DFT results

BaTiTeO6 in P312, no. 149; r²SCAN; shear modulus: 41 GPa; Young modulus: 108 GPa
Zr4RhZn in P4/mmm, no. 123; r²SCAN; Vzz(Rh): -4.62 ×10²¹ V/m²; asymmetry parameter of the electric field gradient at Rh: 0.00; Vzz(Zn): -1.40 ×10²¹ V/m²; asymmetry parameter of the electric field gradient at Zn: 0.00; magnitude of the Zn quadrupole coupling constant: 4.12 MHz; frequency of the uppermost Zn NQR line: 1.23 MHz
Cs2InTiCl6 in Immm, no. 71; r2SCAN+U+rVV10; energy above the hull (EAH): 35 meV per atom; ρ_calc: 3.41 g/cm3
BiI2Cl in C2/m, no. 12; r2SCAN+rVV10; energy above the hull (EAH): 26 meV per atom; E_coh per atom: 2.42 eV per atom; ρ_calc: 5.14 g/cm3; formation energy with SOC: -0.640 eV per atom
Ba6SnNb4O18 in R-3m, no. 166, holes; r2SCAN + SOC; highest power factor normalised by the relaxation time at 300 K: 16 ×10¹⁰ W/(m K² s); highest power factor normalised by the relaxation time at 600 K: 21 ×10¹⁰ W/(m K² s); highest power factor normalised by the relaxation time at 900 K: 22 ×10¹⁰ W/(m K² s)
AgInGeS4 in I-4; r²SCAN; wavenumber of the highest-lying longitudinal polar phonon: 403 cm-1
MgZrIrAl in F-43m, no. 216; LDA; formation enthalpy: -0.7 eV per atom
Pb4MgS3Se2 in I4mm, no. 107; PET-OMAD-S (machine-learned potential); lowest zone-center optical phonon frequency (negative if imaginary): 20.79 cm-1
hexahydroborite (Ca[B(OH)4]2·2H2O); r2SCAN+rVV10; magnitude of the B quadrupole coupling constant: 0.190 MHz; frequency of the uppermost B NQR line: 0.104 MHz
SrSe3 in Pc, no. 7; HSE06; computed smallest direct gap: 1.31 eV; computed E_gap with SO coupling: 1.26 eV
MnCo5 in P-62m, no. 189; r²SCAN; plasma frequency: 5.92 eV; RMS Fermi velocity: 4.65 ×10⁵ m/s; λ × ρ0: 8.95 ×10⁻¹⁶ Ω m²; ħω_p,min: 5.63 eV; largest principal plasma frequency: 6.06 eV; figure of merit ρλ along the optimal transport axis: 8.58 ×10⁻¹⁶ Ω m²
Fe2CoNi3 in P2/m, no. 10; PET-OMat-S (machine-learned potential) (remark: without LO-TO splitting); highest-frequency Γ mode without LO–TO splitting: 282 cm-1
CsAu2F7 in C2/c, no. 15, holes; HSE06 + SOC (remark: The holes are so heavy that they may hop rather than move in bands, which the calculation assumes); absolute Seebeck coefficient S(T = 900 K) at doping level N = 1e+18 cm⁻³: 806 uV/K; absolute Seebeck coefficient S(T = 900 K) at doping level N = 1e+19 cm⁻³: 607 uV/K; absolute Seebeck coefficient S(T = 900 K) at doping level N = 1e+20 cm⁻³: 409 uV/K; absolute Seebeck coefficient S(T = 900 K) at doping level N = 1e+21 cm⁻³: 210 uV/K
I4/mmm Rb2CaH4(001) on Cm B4C(010); r2SCAN+rVV10 with HSE06 band edges; Ev(Rb2CaH4) - Ev(B4C): -1.55 eV; Ec(Rb2CaH4) - Ec(B4C): -0.91 eV
HfMoS3Te in P3m1, no. 156; rev-vdW-DF2; formation enthalpy: -1.0 eV per atom
wurtzite-derived Mg2PN3; rev-vdW-DF2; computed E_gap: 3.7 eV [experimental value: band gap 5.0 eV (powder, diffuse reflectance)]
AgZnRhF6 in P-31c, no. 163; r²SCAN; rms thermal displacement of Ag atoms parallel to c at 298 K: 0.110 Å; square root of the mean-square displacement (MSD) of Ag along an axis normal to c at 298 K: 0.130 Å; rms thermal displacement of Zn atoms parallel to c at 298 K: 0.145 Å; square root of the mean-square displacement (MSD) of Zn along an axis normal to c at 298 K: 0.103 Å; rms thermal displacement of Rh atoms parallel to c at 298 K: 0.121 Å; square root of the mean-square displacement (MSD) of Rh along an axis normal to c at 298 K: 0.096 Å
BaSbO2Cl in Cmcm, electrons; HSE06 + SOC; highest power factor normalised by the relaxation time at 300 K: 9.6 ×10¹⁰ W/(m K² s); highest power factor normalised by the relaxation time at 600 K: 20 ×10¹⁰ W/(m K² s); highest power factor normalised by the relaxation time at 900 K: 28 ×10¹⁰ W/(m K² s)
DyIr2Si2 in I4/mmm; r²SCAN; occupation n_5d per Dy atom: 2.2; dysprosium 5d band centre (filled states only, Fermi level at zero): -3.32 eV; occupation n_5d per Ir atom: 8.1; iridium 5d band centre (filled states only, Fermi level at zero): -3.87 eV; occupation n_3p per Si atom: 2.8; silicon 3p band centre (filled states only, Fermi level at zero): -4.71 eV
Zn2Fe3VO8 in C2/m, no. 12; r2SCAN+U; electron effective mass for density of states calculations: 3.7 m_0; electron effective density of states (Nc) at 300 K: 1.8e+20 per cm³; spacing of the two lowest conduction bands in the spin channel of the CBM: 0.28 eV; hole effective mass mp*: 3.7 m_0; mh* (DOS): 5.9 m_0; hole effective density of states (Nv) at 300 K: 3.6e+20 per cm³
ordered K0.5Na0.5HgBr3 in R-3, no. 148; r2SCAN+rVV10; mean Bader basin volume V_Bader of K: 21.0 Å³; mean Bader basin volume V_Bader of Na: 9.2 Å³; mean Bader basin volume V_Bader of Hg: 28.6 Å³; mean Bader basin volume V_Bader of Br: 41.5 Å³
Ag4GaSn in Imma, no. 74; r²SCAN; L* (CIELAB colour): 84; a* coordinate in CIELAB color space: 2; CIE 1976 b* coordinate: -3; CIELAB chroma C*: 4
Gd4BiSbN4 in P4/mmm, no. 123; PBEsol; total magnetic moment per atom: 2.5 μB/atom
AuCl in I41/amd; HSE06 + SOC; Seebeck coefficient S (undoped, DOS scattering, 900 K): -987 uV/K